Computed values

Task: estimate the r2SCAN meta-GGA result for trigonal LaRh2O6 (P-31m) (for T = 600 K).
Answer: κph 3.0 W/(m K), lattice thermal conductivity κ_pure of isotopically pure material 3.0 W/(m K), κL at 100 nm grain size 2.7 W/(m K), lattice heat diffusivity 1.0 mm²/s, heat capacity at constant volume (Cv) 2.90 MJ/(m³ K) and anharmonic phonon linewidth as a percentage of phonon frequency (weighted by heat capacity) 3.2

Task: estimate the r2SCAN with HSE06 band edges result for O on F's site in Ag2HfF6 (P-62m) (site 3f at 0.23 0 0) (remark: further charges may be stable).
Answer: emission linewidth at 300 K for electron capture by the 0 charge state 0.66 eV

Task: estimate the r2SCAN meta-GGA result for tetragonal Ca2Pt4CuP3 (P-4m2).
Answer: Pt 5d orbital occupancy per atom 8.9, occupied Pt 5d band center relative to the Fermi level -4.15 eV, Cu 3d orbital occupancy per atom 9.8, occupied Cu 3d band center relative to the Fermi level -2.89 eV, P 3p orbital occupancy per atom 3.9 and occupied P 3p band center relative to the Fermi level -4.98 eV

Q: What does HSE06 hybrid DFT give for monoclinic LuAlNb2O8 (Cm)?
A: The calculated bandgap is 4.77 eV.

Q: What does r2SCAN+U give for monoclinic Ba2NdMoO6 (C2/m) (remark: has imaginary modes)?
A: The minimum phonon frequency (negative if imaginary) is -22 cm^-1 and the highest phonon frequency ω_max is 780 cm^-1.

Q: What does r2SCAN+U give for MnRhO4 (P21/c)?
A: The log-log slope of magnetic moment versus volume is 0.82 and the B is 230 GPa.

Task: estimate the DFT (PBEsol) result for orthorhombic Cs2AgAs (Cmcm) (+4.5% (001) biaxial strain) (remark: doubtful).
Answer: orientationally averaged electronic relative permittivity εr,∞ 7.337 and zero-frequency electronic refractive index (directional average) 2.709

Task: estimate the r2SCAN+rVV10 result for tetragonal Ga2AlAs3 (I-4m2).
Answer: modulus of elasticity in shear 47 GPa and Young's modulus (Y) 116 GPa

Task: estimate the r2SCAN0 result for ZnMgSe2 (Cm) (Pm order).
Answer: calculated bandgap 3.73 eV

Task: estimate the HSE06 hybrid DFT result for tetragonal BaLaAlTiO6 (P4_2/mmc).
Answer: calculated bandgap 4.40 eV

Q: What does r2SCAN meta-GGA give for orthorhombic Rb7Au5O2 (Immm)?
A: The electron density-of-states effective mass is 0.43 m_e, the conduction-band effective DOS at 300 K is 7e+18 cm⁻³, the gap to the next-higher conduction band is 1.19 eV, the hole effective mass mh* is 3.6 m_e, the m*_DOS,h is 5.3 m_e and the effective density of states for holes at T = 300 K is 3.1e+20 cm⁻³.

Q: What does r2SCAN meta-GGA give for tetragonal La2Pd4AuGe3 (P-4m2)?
A: The ħω_p is 4.33 eV, the square root of the mean-square Fermi velocity is 4.98 ×10⁵ m/s, the resistivity–mean free path product (ρλ) is 14.1 ×10⁻¹⁶ Ω m², the minimum plasma frequency is 3.32 eV, the ħω_p (max) is 4.76 eV and the electrical resistivity times electron mean free path (ρ·λ) for transport along the best axis is 11.8 ×10⁻¹⁶ Ω m².

Task: estimate the HSE06 hybrid DFT result for cubic ScRhSe (F-43m).
Answer: calculated bandgap 0.00 eV

Task: estimate the r2SCAN meta-GGA result for ScRuRhSb (F-43m) (remark: metallic, and in good metals electrons carry most of the heat).
Answer: ratio of bulk modulus to shear modulus 2.97, longitudinal sound velocity 5.26 km s⁻¹, vt 2.53 km s⁻¹, average acoustic velocity 2.85 km s⁻¹, Debye temperature (ΘD) 334 K and κph,min 0.89 W/(m K)

Q: What does r2SCAN+rVV10 give for monolayer ZrS2 on Sb(0001)?
A: The work of adhesion W_adh for rigid separation is 0.283 J/m2, the sheet-to-surface distance is 3.268 angstrom and the contact work function is 4.204 eV.

Q: What does r2SCAN meta-GGA give for α-IrSn4 (for T = 600 K) (remark: metallic, and in good metals electrons carry most of the heat; the lattice part leaves out scattering by electrons, so may be too high)?
A: The κph ∥ a is 1.5 W/(m K), the κ_lat (b axis) is 1.5 W/(m K) and the lattice thermal conductivity κl in the c direction is 1.7 W/(m K).

Task: estimate the r2SCAN meta-GGA result for La7Ir5In6Ge3 (P-6).
Answer: average QTAIM atomic volume of La 22.7 Å3, average QTAIM atomic volume of Ir 26.5 Å3, average QTAIM atomic volume of In 25.1 Å3 and average QTAIM atomic volume of Ge 22.8 Å3

Task: estimate the r2SCAN meta-GGA result for Zr2Ti5Co2Ni (P4/mbm).
Answer: NN Ti–Co separation 2.43 angstrom, NN Ti–Ni separation 2.62 angstrom and NN Zr–Co separation 2.81 angstrom

Q: What does r2SCAN meta-GGA give for triclinic AgCuPuS3 (P-1)?
A: The occupied Pu 5f band center relative to the Fermi level is -1.54 eV, the S 3p orbital occupancy per atom is 4.6 and the occupied S 3p band center relative to the Fermi level is -3.35 eV.

Task: estimate the r2SCAN meta-GGA result for tetragonal HfZn2Ge (P4/mmm).
Answer: average Bader charge of Hf 1.37 e, average Bader charge of Zn -0.23 e and average Bader charge of Ge -0.90 e

Task: estimate the HSE06 hybrid DFT result for substitutional Cr on the Ta site (Cr_Ta) in orthorhombic bismuth orthotantalate (Pnna).
Answer: (1+/0) thermodynamic transition level above the valence band edge 0.91 eV, (1+/0) thermodynamic transition level below the conduction band edge 3.54 eV, (0/1-) thermodynamic transition level above the valence band edge 1.41 eV, (0/1-) thermodynamic transition level below the conduction band edge 3.04 eV, (1-/2-) thermodynamic transition level above the valence band edge 1.77 eV and (1-/2-) thermodynamic transition level below the conduction band edge 2.68 eV

Task: estimate the r2SCAN meta-GGA result for rhombohedral Bi6ZrO12 (R-3).
Answer: average volume per atom 15.3 Å^3/atom

Task: estimate the r2SCAN+U result for triclinic CrVMoO7 (P-1).
Answer: average volume per atom 14.0 Å^3/atom
In the lab, CrVMoO7 (P-1) shows a volume of 13.91 Å³/atom (153 K, diffraction).

Task: estimate the r2SCAN+U result for a chemically disordered alloy of CaSn0.625V0.375O3 (Pnma).
Answer: ΔHf -2.70 eV atom⁻¹

Q: What does r2SCAN meta-GGA give for ZrTiPdCu (P4mm)?
A: The wavelength of the dip in R(λ) is 670 nm and the reflectance at the dip is 55 %.

Task: estimate the r2SCAN meta-GGA result for NbV2Pt9 (P4/mmm).
Answer: average volume per atom 15.2 Å^3/atom

Q: What does SOGGA11 give for a neutral Se monovacancy (V_Se) (site 3 of 4) in trigonal Hf3TaSe8 (P-3m1) (supercell size: 36 atoms)?
A: The average DOS within approximately ±0.4 eV of the Fermi level is 0.384 states/eV per atom.

Q: What does r2SCAN meta-GGA give for orthorhombic Tb2GeB2O8 (Pbcn)?
A: The elastic stiffness constant C11 is 341 GPa, the elastic stiffness constant C12 is 119 GPa, the elastic stiffness constant C13 is 94.9 GPa, the elastic stiffness constant C22 is 273 GPa, the elastic stiffness constant C23 is 87.6 GPa and the elastic stiffness constant C33 is 194 GPa.

Task: estimate the r2SCAN+DMFT at 600 K with a fixed double counting, paramagnetic result for tetragonal Ni2GaGe3 (P-4m2) (double counting: fixed, bands: r2scan, kelvin: 600).
Answer: DMFT bandgap Eg in the PM phase 0.0 eV, DMFT mass enhancement 1.10, coefficient of the T-linear electronic heat capacity per formula unit in DMFT 5.6 mJ/(mol K²), largest persistent on-site moment along one axis in the paramagnetic DMFT solution 0.00 Bohr magnetons and maximum DMFT instantaneous local moment √⟨m_z²⟩ 0.98 Bohr magnetons

Task: estimate the r2SCAN+rVV10 result for monoclinic Dy2Sb5 (P2_1/m).
Answer: DOS(EF) 0.22 per eV per atom

Q: What does r2SCAN meta-GGA give for tetragonal YNiB4 (I4/mmm)?
A: The 450 nm reflectance is 43 %, the 550 nm reflectance is 48 %, the 633 nm reflectance is 50 % and the 650 nm reflectance is 51 %.

Q: What does r2SCAN meta-GGA give for tetragonal LaScMgSn2 (I-4m2)?
A: The L* is 74, the a* (CIELAB colour) is 1, the b* value is 6 and the C* is 6.